First-principles data

| Compound | Space group | System | Method | Remark | Result | measured |
|---|---|---|---|---|---|---|
| Fm-3m Pb(100) on P4/mmm MnGa(001) | - | - | r²SCAN+rVV10 | - | interface separation energy 1.92 J/m²; minimum atom–atom distance between film and substrate 2.75 Å | - |
| KAgSe(100) surface | #129 | t_film = 17.8 Å | PBEsol+D3(BJ) | doubtful: it includes the strain energy of another functional's geometry | surface energy σ 0.72 J/m² | - |
| Mo3SSe4Te | #8 | -3.6% (100) biaxial strain | r²SCAN+D3(BJ) | - | maximum first-shell bond length around selenium 2.545 Å; ε⊥ (normal to the (100) plane) 3.356 % | - |
| CaBi2F12 | P-1 | - | r²SCAN+rVV10 | - | V/N 14.7 Å³ per atom | - |
| MgSn2O5 | #63 | 600 K | r²SCAN | - | lattice contribution to the thermal conductivity 4.9 W/mK; isotopically pure lattice thermal conductivity 4.9 W/mK; κph with boundary scattering for 100 nm grains 3.3 W/mK; lattice thermal diffusivity 1.7 mm²/s; CV 2.94 MJ/(m³ K); Cv-weighted anharmonic phonon linewidth as % of frequency 5.3 | - |
| rubidium dihydrogen phosphite (RbH2PO3) | #14 | (011) surface, top layer H, then H2O4 | r²SCAN | - | outward relaxation of surface H atoms relative to the slab center 0.36 Å | - |
| 211 MAX phase vanadium aluminium carbide | - | - | r²SCAN | - | formation energy from the elements -0.59 eV/atom | formation enthalpy -188.3 kJ/mol (298 K, from measured equilibrium temperature) |
| TiRu(100) deposited on KCl(100) | - | - | r²SCAN+rVV10 | - | minimum atom–atom distance between film and substrate 2.87 Å; interface dipole potential step ΔV 2.10 eV | - |
| cadmium diphosphide (CdP2) | #33 | - | r²SCAN | - | mean linear thermal expansivity at 1000 K 7.8 ×10⁻⁶ K⁻¹; mean linear thermal expansivity at 1300 K 7.9 ×10⁻⁶ K⁻¹ | - |
| Fe2P3Se | #6 | - | r²SCAN | - | saturation magnetisation μ_0M_s 0.035 T; spin polarisation at the Fermi level 0.0 % | - |
| Cu2CdSiSe3S | #8 | V_{S}, growth conditions giving the lowest defect formation energy | r²SCAN with HSE06 band edges | further charges may be stable | charge-state +2 formation energy (EF at the VB maximum) 1.12 eV; charge-state +1 formation energy (EF at the VB maximum) 2.02 eV; charge-state 0 formation energy (EF at the VB maximum) 1.87 eV; charge-state -1 formation energy (EF at the VB maximum) 3.54 eV; charge-state -2 formation energy (EF at the VB maximum) 5.11 eV | - |
| VCo3Al2 | #123 | in the unit cell of VCo3Ga2 | HSEsol | - | DOS near EF (about ±0.2 eV) 0.373 states/eV per atom | - |